Computed values

Formula & Symmetry & System & Functional & Relative permittivity ε$_{r}$ (electronic contribution, averaged over directions) & Mean coefficient of linear thermal expansion at T = 300 K [ppm/°C] & Overall Grueneisen parameter (T = 300 K) & Isobaric heat capacity at 300 K [J/(mol K)] & Standard entropy at 298.15 K [J/(mol K)] & Orientationally averaged refractive index in the long-wavelength limit & experiment \\
\hline
Li2AlGaTe4 & I-4 & - & PBEsol & 6.936 & 8.983 & 0.616 & 184.80 & 296.56 & 2.634 & - \\
Rh$_{3}$Li$_{2}$NaO$_{6}$ & C2/m, monoclinic & - & PBEsol & 7.154 & 15.97 & 1.799 & 239.3 & 213.1 & 2.675 & - \\
ordered KLiTe$_{0.25}$S$_{0.75}$ & I4mm, tetragonal & - & PBEsol & 3.981 & 29.44 & 1.400 & 71.19 & 96.09 & 1.995 & - \\
rocksalt BaS & - & - & PBEsol & 4.997 & 12.92 & 1.439 & 48.88 & 79.00 & 2.235 & electronic permittivity 4.5 (rock-salt), linear thermal expansion coefficient 12 10⁻⁶/K (cubic, 298 to 1273 K), heat capacity 49.37 J/(mol K) (298 K), standard entropy 78.24 J/(mol K) (298 K), refractive index 2.155 (B1, rock salt, at 589 nm) \\
Lu$_{2}$YNa$_{3}$S$_{6}$ & C2/m, monoclinic & - & PBEsol & 5.470 & 17.00 & 1.392 & 284.8 & 376.1 & 2.339 & - \\
ordered K$_{1.25}$Na$_{0.75}$S & P$\bar{4}$3m, cubic & - & PBEsol & 3.349 & 29.97 & 1.513 & 74.82 & 114.06 & 1.830 & - \\
alpha-CsCl & Pm$\bar{3}$m, cubic & pressurized to 4.5 GPa & PBEsol & 3.328 & 20.67 & 1.788 & 50.14 & 86.54 & 1.824 & CsCl (CsCl type, Pm-3m) at ambient pressure: electronic permittivity 2.6 (infrared reflectivity oscillator fit), refractive index 1.6523 (at 486 nm); CsCl (Pm-3m) at ambient pressure: linear thermal expansion coefficient 50 10⁻⁶/K (298 K), Grüneisen parameter 1.99 (298 K, thermodynamic Grüneisen parameter); CsCl (bcc, Pm-3m) at ambient pressure: heat capacity 52.5 J/(mol K) (298 K); CsCl (cubic, Pm-3m) at ambient pressure: standard entropy 101.2 J/(mol K) (298 K) \\
ordered Na$_{0.5}$Li$_{0.5}$NO$_{3}$ & R$\bar{3}$, rhombohedral & - & PBEsol & 2.491 & 38.66 & 1.605 & 85.90 & 98.00 & 1.578 & - \\